Computed values

Task: estimate the PBEsol+SOC result for CrTe$_2$ (Pnnm, #58) (remark: not the ground state).
Answer: net magnetic moment μ 0.00 Bohr magnetons per atom
In experiments on CrTe2 (P-3m1), the saturation moment per atom is 0.5667 μB.

Q: What does r²SCAN+rVV10 give for CsGa$_2$I$_8$Li (R-3, #148)?
A: The E$_{form}$ is -0.94 eV/atom.

Task: estimate the r²SCAN+rVV10 result for BSe2 (P21/c).
Answer: compression modulus 16 GPa

Q: What does r²SCAN+U give for Fe$_2$O$_{14}$P$_4$Pb (P-1, #2)?
A: The compression modulus is 79 GPa.